Computed values

Mn2FeBe (Imm2) by r²SCAN → average volume per atom 11.7 Å³/atom
CuCd2O3 (C2/c) by r2SCAN+U → average volume per atom 12.2 Å³/atom
Cd5Zn2S6Se (R3m) by PET-OMAD-S (machine-learned potential) → average volume per atom 23.6 Å³/atom
Au3Cu (P4/mmm) by SevenNet-l3i5 (machine-learned potential) → average volume per atom 16.6 Å³/atom; vs measured: Au3Cu (Pm-3m): volume = 15.58 Å³/atom (diffraction)
K3TaTe2Se2 (Pnma) by r²SCAN → average volume per atom 37.1 Å³/atom
Ti2Sn (P63/mmc), at 8 GPa by HSE → average volume per atom 17.0 Å³/atom; vs measured: Ti2Sn (P63/mmc) at ambient pressure: volume = 17.81 Å³/atom (diffraction)
Ta2SnS4Se2 (P3m1) by r2SCAN+D3(BJ) → average volume per atom 21.9 Å³/atom
Ag2HgSiS3Te (Cm) by GGA-PBEsol → average volume per atom 23.4 Å³/atom
SrLa6In5 (Immm) by r²SCAN → average volume per atom 32.4 Å³/atom
LaYBi (P4/nmm) by GAM → average volume per atom 34.4 Å³/atom
La3Cd2 (I4/mmm) by r²SCAN → average volume per atom 31.5 Å³/atom
La6ZnSi2 (Ama2) by r²SCAN → average volume per atom 29.1 Å³/atom
CoNb6 (I4/mmm) by GGA-PBEsol → average volume per atom 16.4 Å³/atom
Mg12Ga6Al (R-3) by r²SCAN → average volume per atom 19.6 Å³/atom
TaNb2Cr2Mo (Cmmm), (010) biaxial strain, ε = +2.4% by LDA → average volume per atom 15.1 Å³/atom
Sc3InO6 (R-3) by r²SCAN → average volume per atom 12.3 Å³/atom
Ag2HgSnTe4 (I-42m) by N12 → average volume per atom 33.5 Å³/atom
Hf2Zr4CoSn2 (Amm2) by GGA-PBEsol → average volume per atom 20.5 Å³/atom
Cu(OH)F (P21/c) by r2SCAN+rVV10 → average volume per atom 9.6 Å³/atom; vs measured: volume = 9.87 Å³/atom (diffraction)
Sc3PS2 (C2/c) by GGA-PBEsol → average volume per atom 17.5 Å³/atom
3R-molybdenum(IV) sulfide by r2SCAN+rVV10 → average volume per atom 18.0 Å³/atom; vs measured: volume = 17.73 Å³/atom (diffraction)
Rh5Ir (P4/mmm) by r²SCAN → average volume per atom 13.8 Å³/atom
nickel ditelluride (NiTe2) (P63mc) by r2SCAN+rVV10 → average volume per atom 23.3 Å³/atom; vs measured: NiTe2 (P-3m1): volume = 22.94 Å³/atom (diffraction)
InAu2Sb (R-3m) by LDA (remark: doubtful: it relaxed to a cell whose proportions differ from the given one's by over 8%) → average volume per atom 21.5 Å³/atom